1. NiO<sub>4</sub>Ta [I4<sub>1</sub>md]: r²SCAN volume 10.6 Å³/atom
2. AsB<sub>2</sub>P [Pna2<sub>1</sub>]: r²SCAN volume 12.6 Å³/atom
3. Au<sub>8</sub>Sb<sub>6</sub>Se<sub>17</sub> [P-1], spin polarization neglected: r2SCAN+rVV10 volume 27.1 Å³/atom
4. MnGaGe [P4/nmm]: r²SCAN volume 16.2 Å³/atom
5. PdV [P4/nmm]: r2SCAN+D3(BJ)+SOC volume 13.9 Å³/atom
6. MnRh<sub>2</sub>Zr<sub>3</sub> [P4/mmm]: r²SCAN volume 18.0 Å³/atom
7. AuSbSr<sub>2</sub> [Fm-3m]: r2SCAN+rVV10 volume 30.1 Å³/atom
8. Zr3Rh2Cu [P4/mmm]: GGA-PBEsol volume 17.1 Å³/atom
9. Cu<sub>4</sub>Se<sub>3</sub>TeTi [R3m]: HSE06 volume 21.1 Å³/atom
10. Ca<sub>5</sub>FGe<sub>3</sub> [I4/mcm]: r²SCAN volume 24.0 Å³/atom
11. BaCu2Sb4 [Fddd]: r2SCAN+rVV10 volume 28.5 Å³/atom
12. Cs<sub>2</sub>I<sub>6</sub>Po [Fm-3m]: r2SCAN+D3(BJ) volume 46.2 Å³/atom [measured: volume = 45.52 Å³/atom (diffraction)]
13. CIrLa [P4<sub>2</sub>/mmc]: r²SCAN volume 19.1 Å³/atom
14. AgCdI<sub>3</sub> [C2/m]: optB86b-vdW volume 34.8 Å³/atom
15. spinel CuRh<sub>2</sub>S<sub>4</sub>: r²SCAN volume 16.8 Å³/atom [measured: volume = 16.76 Å³/atom (diffraction)]
16. CHf<sub>3</sub>N<sub>2</sub>Nb [I4mm]: GGA-PBEsol volume 13.0 Å³/atom
17. Sc6OsO12 [R-3]: r²SCAN volume 11.3 Å³/atom
18. Hf<sub>5</sub>O<sub>37</sub>SZr<sub>15</sub> [P1]: r2SCANh volume 12.1 Å³/atom
19. Ti3Se [Cmcm]: HSE06 volume 16.0 Å³/atom
20. AgCrO<sub>8</sub>P<sub>2</sub> [P-1]: r2SCAN+U volume 12.2 Å³/atom
21. CrFLaO<sub>4</sub> [C2/m]: r²SCAN volume 17.2 Å³/atom
22. Sr2In7Ge [P-4m2]: r²SCAN volume 28.7 Å³/atom
23. CSSe<sub>2</sub>Y<sub>4</sub> [P2/m]: r²SCAN volume 21.4 Å³/atom
24. In3GaP4 [Pmm2]: HISS volume 23.8 Å³/atom
25. orthorhombic aluminum tungstate: PBEsol, at 300 K with vibrations, on the crystal relaxed again in that volume 15.6 Å³/atom
26. GeLaPZn<sub>2</sub> [Cmcm]: GGA-PBEsol volume 19.9 Å³/atom
27. antiperovskite OPbSr<sub>3</sub>, biaxially strained by -2% in the (110) plane: HSE06 volume 26.7 Å³/atom [measured: unstrained OPbSr3 (Pm-3m): volume = 27.32 Å³/atom (diffraction)]
28. ZnGa4Al5 [Pmmm]: r²SCAN volume 16.3 Å³/atom
29. Ga<sub>3</sub>Y<sub>2</sub>Zn<sub>5</sub> [Ibam]: r²SCAN volume 17.8 Å³/atom
30. tungsten dinitride [Fd-3m]: PET-OMAD-S (machine-learned potential) volume 25.9 Å³/atom [measured: WN2 (R-3m): volume = 13.18 Å³/atom (diffraction)]
31. In<sub>3</sub>P<sub>3</sub>S<sub>3</sub>Tl<sub>2</sub> [Pm]: HSE06 volume 27.5 Å³/atom
32. Ti3ZnAl2 [Cmmm]: r²SCAN volume 16.0 Å³/atom